Simulation summary

## SrCuMn2Se4 in Cmcm, orthorhombic
r²SCAN results
magnitude of CQ(Cu): 14.1 MHz
max. NQR freq. (Cu): 8.00 MHz
zz component of the Mn electric-field-gradient tensor in its principal axis system: 0.51 ×10²¹ V/m²
EFG asymmetry (Mn): 0.10
magnitude of CQ(Mn): 4.04 MHz
max. NQR freq. (Mn): 1.21 MHz

## interface of InxGa1−xAs (x = 0.9375) with InxAl1−xP (x = 0.625), (001) orientation, at the in-plane lattice constant of In0.625Al0.375As
HSE06 + spin-orbit coupling results
conduction band offset of the second layer with respect to the first layer: 0.960 eV
valence band offset of the first layer with respect to the second layer: 0.540 eV
computed Eg(first layer): 0.341 eV
computed Eg(second layer): 1.84 eV

## KLiCu2Cl4 in I222, orthorhombic
r2SCAN+rVV10 results
b-axis hole effective mass: 0.94 m_0
effective mass of holes in the c direction: 1.4 m_0
hole mass along the a-axis: 1.5 m_0

## Mg3ZnGa in P1, triclinic
r²SCAN results
imaginary part of the interband dielectric function at 0.5 eV: 161
imaginary part of the interband dielectric function at 0.75 eV: 107
imaginary part of the interband dielectric function at 1 eV: 78
imaginary part of the interband dielectric function at 1.25 eV: 60
imaginary part of the interband dielectric function at 1.5 eV: 48
imaginary part of the interband dielectric function at 2 eV: 23

## LaRh5SbP2 in P4/mmm, tetragonal
r²SCAN results
average volume of lanthanum atoms by Bader partitioning: 21.9 Å3
average volume of rhodium atoms by Bader partitioning: 18.9 Å3
average volume of antimony atoms by Bader partitioning: 18.1 Å3
average volume of phosphorus atoms by Bader partitioning: 15.3 Å3

## Rb2Cr2UO10 in P-1, triclinic
HSE results
computed E_gap: 4.06 eV

## NaHoCr2O8 in I-4m2, tetragonal
r2SCAN shifted to the HSE06 gap results
refractive index extrapolated to infinite wavelength: 2.11
high-frequency dielectric constant: 4.44
index of refraction at 589 nm: 2.20
Δn (long-wavelength limit): 0.122
birefringence Δn at 589 nm: 0.131
Abbe number: 15

## NaCuZrS3 in Cmcm, orthorhombic
DFT-LDA results
remark: doubtful: it includes the strain energy of another functional's geometry
heat of formation: -1.40 eV per atom

## ErU2O2S3 in I4/mmm
HSE results
remark: 4f levels left out
computed E_gap: 0.00 eV

## Rb2NiRh3F12 in R-3m
HSE results
size of the largest magnetic moment inside any nickel atomic sphere: 1.75 μB
size of the largest magnetic moment inside any rhodium atomic sphere: 0.25 μB

## Ca2Ni3PtGe4 in P-4m2
r²SCAN results
logarithmic volume derivative of the magnetic moment: 1.49
B: 110 GPa

## TiMoCu2 in Imm2
r2SCAN+D3(BJ)-ATM results
heat of formation: 0.18 eV per atom

## Zr3TiN4 in I4/mmm
DFT-LDA results
DOS within ~0.2 eV of EF: 0.376 states/eV per atom

## BaAg2TiF8 in P2/m, monoclinic
PET-MAD-S 1.6 (machine-learned potential) results
bulk modulus K: 38 GPa

## olivine-type CaYGaO4 in Pnma
r2SCAN+U, scaled to measurement results
r²SCAN+U emission energy Eem of Mn²⁺: 2.24 eV

## Ti3MoN4 in Pm-3m, cubic
HSE results
computed E_gap: 0.00 eV

## Ru2AuAl3 in P4/mmm, tetragonal, on the lattice of Ru2CuAl3
r²SCAN results
mean NN distance: 2.531 Å
average Au-site bond length (14 nearest neighbors): 2.810 Å

## RhPd2Zn5 in I4/mmm, tetragonal
r²SCAN results
spectral position of the reflectivity minimum: 430 nm
R_min at the reflectivity dip: 39 %

## Ba2SrAlGe2 in Ibam, orthorhombic
r²SCAN results
zz component of the Ge electric-field-gradient tensor in its principal axis system: -8.43 ×10²¹ V/m²
EFG asymmetry (Ge): 0.15
magnitude of CQ(Ge): 39.9 MHz
max. NQR freq. (Ge): 6.65 MHz

## calcium metagermanate wollastonite
r²SCAN results
rms atomic displacement of calcium per Cartesian direction at 298 K: 0.085 Å
rms atomic displacement of germanium per Cartesian direction at 298 K: 0.074 Å
rms atomic displacement of oxygen per Cartesian direction at 298 K: 0.105 Å

## Ti2S in Pnma, orthorhombic
r²SCAN results
V/N: 14.6 Å3/atom
observed: Ti2S (Pnnm): volume 14.72 Å³/atom (diffraction)

## MgZr3C2 in P63/mmc
r²SCAN results
V/N: 17.2 Å3/atom

## CrMnFe14 in Cmmm, orthorhombic
r2SCAN + spin-orbit coupling results
hardness parameter κ: 0.17
μ₀M_spin: 2.24 T

## La2YAg2 in P4/mbm, tetragonal
r²SCAN results
CIELAB lightness L*: 81
colour parameter a*: -3
CIE 1976 b* coordinate: 12
CIELAB chroma: 12